Simulation summary

r²SCAN, from the Fermi surface gives 1T-TaS2 in P-3m1 an average Drude plasma frequency of 4.81 eV. When TaS2 (P63/mmc) is measured, the plasma energy is 2.98 eV (roughly, in the basal plane, from the integrated optical conductivity, on a single crystal).
r²SCAN+rVV10, from the Fermi surface predicts that W₃NaSe₉ in P1 has an average Drude plasma frequency of 1.73 eV.
r²SCAN+rVV10, from the Fermi surface predicts that Ba2Pd2I in P63/mmc has an average Drude plasma frequency of 2.65 eV.
r²SCAN, from the Fermi surface predicts that GaCuTa in Cmcm has an average Drude plasma frequency of 2.55 eV.
r²SCAN, from the Fermi surface predicts that Al₃ZnLi₄ in R3m has an average Drude plasma frequency of 5.26 eV.
PBE, from the Fermi surface gives Nb₂NaPTe₂ in P3̄m1 an average Drude plasma frequency of 1.66 eV.
r²SCAN, from the Fermi surface predicts that Cu₂ZrP₂ in P3̄m1 has an average Drude plasma frequency of 2.74 eV.
r²SCAN, from the Fermi surface gives InPd₃Li₃Ge₅ in Pbam an average Drude plasma frequency of 2.65 eV.
r²SCAN+rVV10, from the Fermi surface gives KPd3Bi2Te2 in P-3m1 an average Drude plasma frequency of 2.80 eV.
r²SCAN+rVV10, from the Fermi surface gives ThCBr in C2/m an average Drude plasma frequency of 2.96 eV.
r²SCAN, from the Fermi surface gives Cu₂MnP₂ in P4̄m2 an average Drude plasma frequency of 3.72 eV.
r²SCAN+rVV10, from the Fermi surface gives Ru₄Y₈N₃ in P4mm an average Drude plasma frequency of 2.60 eV.